Simulation summary

When CrHf₂Mn₃ (space group R-3m, No. 166) (ε_[1-100] = +1.5%, uniaxial) is calculated with r²SCAN (remark: doubtful), the mean atomic volume is 15.7 Å³/atom.
When B₂Rh₅SiY₂ (space group P4/mbm, No. 127) is calculated with r²SCAN, the CIELAB lightness L* is 74, the a* coordinate in CIELAB color space is -1, the CIELAB b* is 3 and the chroma in the CIE L*a*b* colour space is 3.
We ran GGA-PBEsol on CoAu3 (space group R-3m) and found that its softest optical mode frequency at q = 0 (negative if unstable) is 39.87 cm-1.
In the lab, CuS2Sb (Pnma) shows a formation enthalpy of -126.9 kJ/mol (powder, 298 K, EMF with a Cu+ solid electrolyte). In the lab, CuS2Sb (chalcostibite, Pnma) shows a density of 5.011 g/cm³ (calculated from X-ray cell). When CuS₂Sb (space group P-1, No. 2) is calculated with r²SCAN+rVV10, the convex hull distance ΔE_hull is 137 meV per atom, the atomisation energy per atom is 3.46 eV per atom, the density is 4.55 g/cc and the formation energy with SOC is -0.187 eV per atom.
We ran GGA-PBEsol on Ir₂Sc₃Zn (space group P4/mmm, No. 123) and found that its elastic tensor component C33 is 176.8 GPa, its elastic tensor component C44 is 83.86 GPa, its VRH Poisson's ratio is 0.281, its polycrystalline longitudinal elastic wave velocity v_l is 4.815 km s⁻¹, its v_t (polycrystal) is 2.659 km s⁻¹ and its Debye temperature (elastic) is 344.4 K.
We ran r²SCAN on Cs₃HO₈Se₂ (space group C2/c, No. 15) and found that its convex hull distance ΔE_hull is 0.0 meV per atom, its atomisation energy per atom is 3.68 eV per atom and its density is 4.12 g/cc.
When ordered Sc₀.₂₅Ga₀.₅Al₀.₂₅N (space group P2/m, No. 10) is calculated with HSE, the calculated VBM–CBM gap is 2.61 eV.
When Co2AlSi (space group P4/mmm) is calculated with r²SCAN, the normalized volume derivative of the magnetic moment, (V/M)(dM/dV) is 1.02 and the incompressibility K is 212 GPa.
We ran r²SCAN on F₂Ga₂O₄Si (space group Pnma, No. 62) and found that its convex hull distance ΔE_hull is 0.0 meV per atom, its atomisation energy per atom is 5.26 eV per atom and its density is 4.83 g/cc.
We ran r²SCAN on B₃CaGaO₇ (space group Cmme, No. 67) (temp. 600 K) and found that its lattice thermal conductivity (κ_l) along [100] is 4.5 W/m-K, its κ_L along b is 5.5 W/m-K and its κ_lat (c axis) is 3.6 W/m-K.
When RhPtNiAl3 (space group P3m1) is calculated with HISS, the DOS within ~0.2 eV of E_F is 0.365 states/eV per atom.
We ran r²SCAN on ScCuAl4 (space group Cmcm) and found that its imaginary part of the interband dielectric function at 0.5 eV is 73, its imaginary part of the interband dielectric function at 0.75 eV is 57, its imaginary part of the interband dielectric function at 1 eV is 53, its imaginary part of the interband dielectric function at 1.25 eV is 39, its imaginary part of the interband dielectric function at 1.5 eV is 32 and its imaginary part of the interband dielectric function at 2 eV is 32.